PBEsol ΔSCF, scaled to measurement run on GdScO3 in Pnma finished: estimated position of the lowest-energy 4f–5d absorption of trivalent cerium = 3.54 eV
r²SCAN+U ΔSCF, scaled to measurement run on NaLa(CN2)2 in I422 finished: estimated position of the lowest-energy 4f–5d absorption of trivalent cerium = 3.15 eV
r²SCAN+U ΔSCF, scaled to measurement run on Gd3Lu4ScH8O8 in P-4m2 finished: estimated position of the lowest-energy 4f–5d absorption of trivalent cerium = 1.92 eV